Within PBEsol, rutile HfO2 is found to have a mean coefficient of linear thermal expansion at T = 300 K of 2.447 ×10⁻⁶ K⁻¹, a Grüneisen constant γ at 300 K of 0.640, an isobaric heat capacity Cp at T = 300 K of 57.81 J/(mol K) and an entropy at 298.15 K of 60.90 J/(mol K). In the lab, HfO2 (P21/c) shows a heat capacity of 60.3 J/(mol K) (298.15 K, evaluated compilation). In the lab, HfO2 (monoclinic, P21/c) shows a standard entropy of 59 J/(mol K). In the lab, HfO2 (phase not stated) shows a linear thermal expansion coefficient of 5.85 10⁻⁶/K. Within PBE, NaH [Fm-3m] (remark: doubtful) is found to have a mean coefficient of linear thermal expansion at T = 300 K of 37.08 ×10⁻⁶ K⁻¹, a Grüneisen constant γ at 300 K of 1.277, an isobaric heat capacity Cp at T = 300 K of 36.06 J/(mol K) and an entropy at 298.15 K of 38.96 J/(mol K). In experiments on it, the linear thermal expansion coefficient is 64 10⁻⁶/K (300 to 673 K), the heat capacity is 36.4 J/(mol K) (298.15 K, evaluated compilation) and the standard entropy is 40 J/(mol K) (298.15 K, evaluated compilation). rock-salt NbC [Fm-3m] was studied in PET-OMAD-S (machine-learned potential), where its mean coefficient of linear thermal expansion at T = 300 K equals 8.626 ×10⁻⁶ K⁻¹, its Grüneisen constant γ at 300 K equals 2.407, its isobaric heat capacity Cp at T = 300 K equals 38.50 J/(mol K) and its entropy at 298.15 K equals 40.64 J/(mol K). As measured, it has a linear thermal expansion coefficient of 6.84 10⁻⁶/K (face-centred cubic), a heat capacity of 36.8 J/(mol K) (298 K) and a standard entropy of 36.401 J/(mol K) (298 K). Within PET-OMAD-S (machine-learned potential), B1 PbTe is found to have a mean coefficient of linear thermal expansion at T = 300 K of 24.56 ×10⁻⁶ K⁻¹, a Grüneisen constant γ at 300 K of 2.443, an isobaric heat capacity Cp at T = 300 K of 52.04 J/(mol K) and an entropy at 298.15 K of 110.44 J/(mol K). Experimentally, it has a linear thermal expansion coefficient of 19.8 10⁻⁶/K (cubic, 300 K), a Grüneisen parameter of 2 (approximate value), a heat capacity of 50.5 J/(mol K) (298 K) and a standard entropy of 110 J/(mol K) (298 K). Within PBEsol, vanadium molybdenum boride (V2MoB6) [R-3m] is found to have a mean coefficient of linear thermal expansion at T = 300 K of 6.348 ×10⁻⁶ K⁻¹, a Grüneisen constant γ at 300 K of 1.764, an isobaric heat capacity Cp at T = 300 K of 144.99 J/(mol K) and an entropy at 298.15 K of 111.78 J/(mol K). Within PET-OMAD-S (machine-learned potential), hcp Mg [P63/mmc] is found to have a mean coefficient of linear thermal expansion at T = 300 K of 25.65 ×10⁻⁶ K⁻¹, a Grüneisen constant γ at 300 K of 1.569, an isobaric heat capacity Cp at T = 300 K of 24.34 J/(mol K) and an entropy at 298.15 K of 31.44 J/(mol K). Experimentally, it has a linear thermal expansion coefficient of 27 10⁻⁶/K (>99% purity), a Grüneisen parameter of 1.51 (298 K, from measured expansion, compressibility, heat capacity), a heat capacity of 24.91 J/(mol K) (hcp, 298 K) and a standard entropy of 32.7 J/(mol K) (hcp, 298 K). rubidium potassium bromide (RbK3Br4) [Pm-3m] was studied in PBEsol, where its mean coefficient of linear thermal expansion at T = 300 K equals 40.04 ×10⁻⁶ K⁻¹, its Grüneisen constant γ at 300 K equals 1.620, its isobaric heat capacity Cp at T = 300 K equals 208.16 J/(mol K) and its entropy at 298.15 K equals 399.84 J/(mol K). Within PBE, rock-salt NaCl [Fm-3m] is found to have a mean coefficient of linear thermal expansion at T = 300 K of 40.94 ×10⁻⁶ K⁻¹, a Grüneisen constant γ at 300 K of 1.699, an isobaric heat capacity Cp at T = 300 K of 51.02 J/(mol K) and an entropy at 298.15 K of 74.02 J/(mol K). Experiment gives NaCl (Fm-3m) a linear thermal expansion coefficient of 41.1 10⁻⁶/K (rocksalt), a Grüneisen parameter of 1.57 (283 K), a heat capacity of 51.4 J/(mol K) (298 K) and a standard entropy of 72.1 J/(mol K) (halite, 298 K). Within PET-OMAD-S (machine-learned potential), strontium calcium cadmium phosphide (SrCaCd4P4) [C2/m] is found to have a mean coefficient of linear thermal expansion at T = 300 K of 14.89 ×10⁻⁶ K⁻¹, a Grüneisen constant γ at 300 K of 1.439, an isobaric heat capacity Cp at T = 300 K of 239.5 J/(mol K) and an entropy at 298.15 K of 360.3 J/(mol K). Within PET-OMAD-S (machine-learned potential), rock-salt AlN is found to have a mean coefficient of linear thermal expansion at T = 300 K of 7.733 ×10⁻⁶ K⁻¹, a Grüneisen constant γ at 300 K of 1.826, an isobaric heat capacity Cp at T = 300 K of 32.74 J/(mol K) and an entropy at 298.15 K of 20.84 J/(mol K). In the lab, AlN (P63mc) shows a linear thermal expansion coefficient of 4.8 10⁻⁶/K (ceramic) and a heat capacity of 29.2 J/(mol K). In the lab, AlN (wurtzite, P63mc) shows a standard entropy of 20 J/(mol K) (298 K). Within PBEsol, zinc-blende InAs [F-43m] (at 3 GPa) is found to have a mean coefficient of linear thermal expansion at T = 300 K of 2.295 ×10⁻⁶ K⁻¹, a Grüneisen constant γ at 300 K of 0.331, an isobaric heat capacity Cp at T = 300 K of 47.28 J/(mol K) and an entropy at 298.15 K of 77.38 J/(mol K). In experiments on InAs (F-43m) at ambient pressure, the Grüneisen parameter is 0.54 (298 K) and the standard entropy is 74.7 J/(mol K) (298 K). In experiments on InAs (cubic, F-43m) at ambient pressure, the heat capacity is 47.78 J/(mol K). In experiments on InAs (zincblende, F-43m) at ambient pressure, the linear thermal expansion coefficient is 4.5 10⁻⁶/K (300 K). V [Im-3m] was studied in PBEsol, where its mean coefficient of linear thermal expansion at T = 300 K equals 8.091 ×10⁻⁶ K⁻¹, its Grüneisen constant γ at 300 K equals 1.538, its isobaric heat capacity Cp at T = 300 K equals 24.59 J/(mol K) and its entropy at 298.15 K equals 30.01 J/(mol K). Measurements on V (Im-3m) find a linear thermal expansion coefficient of 8 10⁻⁶/K (bcc, 295 K), a Grüneisen parameter of 1.3, a heat capacity of 25.5 J/(mol K) (273 to 373 K) and a standard entropy of 28.9 J/(mol K) (298.15 K, evaluated compilation). B3 BeSe was studied in PBEsol, where its mean coefficient of linear thermal expansion at T = 300 K equals 6.806 ×10⁻⁶ K⁻¹, its Grüneisen constant γ at 300 K equals 0.841, its isobaric heat capacity Cp at T = 300 K equals 39.56 J/(mol K) and its entropy at 298.15 K equals 43.20 J/(mol K). the Hf-Ti compound HfTi3 [Pm-3m] was studied in PBEsol, where its mean coefficient of linear thermal expansion at T = 300 K equals 8.416 ×10⁻⁶ K⁻¹, its Grüneisen constant γ at 300 K equals 1.207, its isobaric heat capacity Cp at T = 300 K equals 101.24 J/(mol K) and its entropy at 298.15 K equals 153.60 J/(mol K). fcc Ir was studied in PBEsol, where its mean coefficient of linear thermal expansion at T = 300 K equals 6.076 ×10⁻⁶ K⁻¹, its Grüneisen constant γ at 300 K equals 2.464, its isobaric heat capacity Cp at T = 300 K equals 24.87 J/(mol K) and its entropy at 298.15 K equals 35.03 J/(mol K). In the lab, it shows a linear thermal expansion coefficient of 6.4 10⁻⁶/K (298 K, CRC Handbook value), a Grüneisen parameter of 1.97, a heat capacity of 25.1 J/(mol K) (298.15 K, evaluated compilation) and a standard entropy of 35.5 J/(mol K) (298.15 K, evaluated compilation). Within PBEsol, copper silver oxide (Cu3AgO2) [R-3m] is found to have a mean coefficient of linear thermal expansion at T = 300 K of 8.236 ×10⁻⁶ K⁻¹, a Grüneisen constant γ at 300 K of 0.872, an isobaric heat capacity Cp at T = 300 K of 125.94 J/(mol K) and an entropy at 298.15 K of 189.18 J/(mol K). B1 BaSe was studied in LDA, where its mean coefficient of linear thermal expansion at T = 300 K equals 12.54 ×10⁻⁶ K⁻¹, its Grüneisen constant γ at 300 K equals 1.410, its isobaric heat capacity Cp at T = 300 K equals 49.64 J/(mol K) and its entropy at 298.15 K equals 89.38 J/(mol K). Experiment gives BaSe (Fm-3m) a standard entropy of 89.6 J/(mol K) (298 K). scandium nickel palladium antimonide (Sc4Ni3PdSb4) [P-43m] was studied in PET-OMAD-S (machine-learned potential), where its mean coefficient of linear thermal expansion at T = 300 K equals 10.19 ×10⁻⁶ K⁻¹, its Grüneisen constant γ at 300 K equals 1.564, its isobaric heat capacity Cp at T = 300 K equals 285.1 J/(mol K) and its entropy at 298.15 K equals 381.1 J/(mol K). zirconium tantalum boride (ZrTa2B6) [R-3m] was studied in PBEsol, where its mean coefficient of linear thermal expansion at T = 300 K equals 5.326 ×10⁻⁶ K⁻¹, its Grüneisen constant γ at 300 K equals 1.631, its isobaric heat capacity Cp at T = 300 K equals 147.87 J/(mol K) and its entropy at 298.15 K equals 125.73 J/(mol K). hcp Na was studied in PET-OMAD-S (machine-learned potential) (remark: doubtful), where its mean coefficient of linear thermal expansion at T = 300 K equals 50.20 ×10⁻⁶ K⁻¹, its linear thermal expansivity normal to the c-axis at 300 K equals 50.42 ×10⁻⁶ K⁻¹, its c-axis coefficient of thermal expansion (CTE) at 300 K equals 49.74 ×10⁻⁶ K⁻¹, its Grüneisen constant γ at 300 K equals 1.083, its isobaric heat capacity Cp at T = 300 K equals 25.73 J/(mol K) and its entropy at 298.15 K equals 47.47 J/(mol K). Measurements on Na (Im-3m) find a linear thermal expansion coefficient of 70 10⁻⁶/K (273 to 323 K), a Grüneisen parameter of 1.25 (293 K, from expansion), a heat capacity of 28.2 J/(mol K) (300 K) and a standard entropy of 51.21 J/(mol K) (298 K). Measurements on Na (bcc (A2), Im-3m) find a linear thermal expansion coefficient of 71.6 10⁻⁶/K. Measurements on Na (phase not stated) find a linear thermal expansion coefficient of 71 10⁻⁶/K (mean value, solid below melting point). rock-salt AgBr [Fm-3m] was studied in PBEsol, where its mean coefficient of linear thermal expansion at T = 300 K equals 27.15 ×10⁻⁶ K⁻¹, its Grüneisen constant γ at 300 K equals 2.411, its isobaric heat capacity Cp at T = 300 K equals 52.10 J/(mol K) and its entropy at 298.15 K equals 103.18 J/(mol K). Measurements on it find a linear thermal expansion coefficient of 34.7 10⁻⁶/K (313 K), a Grüneisen parameter of 2.28 (derived from expansion, compressibility and heat capacity), a heat capacity of 52.4 J/(mol K) (298.15 K, evaluated compilation) and a standard entropy of 107.1 J/(mol K) (298.15 K, evaluated compilation). Within PBEsol, cubic diamond (C) is found to have a mean coefficient of linear thermal expansion at T = 300 K of 1.034 ×10⁻⁶ K⁻¹, a Grüneisen constant γ at 300 K of 0.753, an isobaric heat capacity Cp at T = 300 K of 6.297 J/(mol K) and an entropy at 298.15 K of 2.351 J/(mol K). Experiment gives it a linear thermal expansion coefficient of 1 10⁻⁶/K (diamond, 298 K), a Grüneisen parameter of 1.1 (diamond, 293 K, from expansion), a heat capacity of 1.46 cal/(mol K) (diamond, 298.16 K) and a standard entropy of 2.377 J/(mol K) (diamond, 298 K). Within PET-OMAD-S (machine-learned potential), B2 RhGa [Pm-3m] is found to have a mean coefficient of linear thermal expansion at T = 300 K of 12.85 ×10⁻⁶ K⁻¹, a Grüneisen constant γ at 300 K of 2.456, an isobaric heat capacity Cp at T = 300 K of 48.70 J/(mol K) and an entropy at 298.15 K of 67.04 J/(mol K). Within PET-OMAD-S (machine-learned potential), γ2′-AuCd is found to have a mean coefficient of linear thermal expansion at T = 300 K of 20.48 ×10⁻⁶ K⁻¹, a Grüneisen constant γ at 300 K of 2.967, an isobaric heat capacity Cp at T = 300 K of 51.72 J/(mol K) and an entropy at 298.15 K of 97.94 J/(mol K). Experimentally, AuCd (phase not stated) has a standard entropy of 23.9 cal/(mol K) (298.15 K). Experimentally, AuCd (phase not stated) has a linear thermal expansion coefficient of 18.9 10⁻⁶/K (293 K).